Within GGA-PBEsol, AuPt3 (No. 221) is found to have a near-Fermi-level density of states (DOS, window half-width ≈ 0.4 eV) of 1.063 states/eV per atom, a highest zone-center phonon frequency of the computed cell of 186.2 cm^-1 and an enthalpy of mixing ΔH_mix with respect to pure Fm-3m platinum and Fm-3m gold of 57.51 meV/atom.
Cd2Se3Zn (No. 119) was studied in GGA-PBEsol, where its lowest ω_opt(Γ) (< 0 if imaginary) equals 41.37 cm^-1, its average lattice thermal conductivity at 300 K equals 5.566 W/m·K, its lattice thermal conductivity perpendicular to the c axis at 300 K equals 6.073 W/m·K and its direction-averaged lattice contribution to the thermal conductivity at 300 K with every element isotopically pure equals 5.686 W/m·K. Experimentally, Cd2Se3Zn (alloy, P63mc) has a thermal conductivity of 2.449 W/(m K) (295 K, photopyroelectric diffusivity and effusivity).
Within GGA-PBEsol, AuNa4Pt (No. 97) (wavelength: 633, thickness: 10) is found to have a CIE 1976 a,b chroma of 9, a total solar absorptance of a smooth, flat surface of 39 %, a visible light transmittance of a film 10 nm thick of 59 %, a spectral width of the hyperbolic region of 0.00 eV and a reflectance contrast between polarisations at 633 nm of 43 points.
YCd (Pm-3m) was studied in r2SCAN+rVV10, where its average volume per atom equals 25.7 A^3/atom. Measurements on YCd (Pm-3m) find a volume of 25.72 Å³/atom (diffraction).
Co2O3Rb (No. 9) was studied in r2SCAN+U, where its average volume per atom equals 14.4 A^3/atom.
CoFeKS2 (No. 21) was studied in r²SCAN, where its density ρ equals 3.86 g/cm^3, its formation energy with respect to competing phases equals 62 meV/atom and its cohesive energy (E_coh) equals 4.01 eV atom⁻¹.
Ga2GdPt2 (No. 129) was studied in r²SCAN, where its density ρ equals 12.37 g/cm^3, its cohesive energy (E_coh) equals 5.24 eV atom⁻¹ and its density of states at the Fermi energy equals 0.52 per eV per atom.
Ga at the Hg position (site 2 of 3) in mercury(II) sulfide (HgS) (No. 186) (1 out of 18) was studied in r²SCAN, where its energy of substitution equals -0.99 eV.
Within r2SCAN+rVV10, B20 GeRu is found to have a density ρ of 10.19 g/cm^3, a formation energy with respect to competing phases of 3 meV/atom and a cohesive energy (E_coh) of 5.66 eV atom⁻¹.
CaSiN2 (I-42d) was studied in HSE, where its ΔHf equals -1.28 eV atom⁻¹.
KBaBi (P-62m) was studied in r2SCAN+rVV10, where its density ρ equals 5.08 g/cm^3, its formation energy with respect to competing phases equals 59 meV/atom and its cohesive energy (E_coh) equals 2.78 eV atom⁻¹.
Within GGA-PBE, ordered TiTa0.5Nb1.5 (No. 99) is found to have a shear modulus of elasticity of 24 GPa and a Young modulus of 69 GPa.
NZnZr2 (No. 63) was studied in r2SCAN+rVV10, where its magnetic moment per atom equals 0.00 μB/atom.
AsPdTi (No. 62) was studied in GGA-PBE, where its ΔHf equals -0.72 eV atom⁻¹.
Within vdW-DF2, NiAs-type CuSn (No. 194) is found to have a ΔHf of 0.14 eV atom⁻¹.
lithium aluminum tetrafluoride (LiAlF4) (No. 123) was studied in r²SCAN, where its ΔHf equals -3.48 eV atom⁻¹.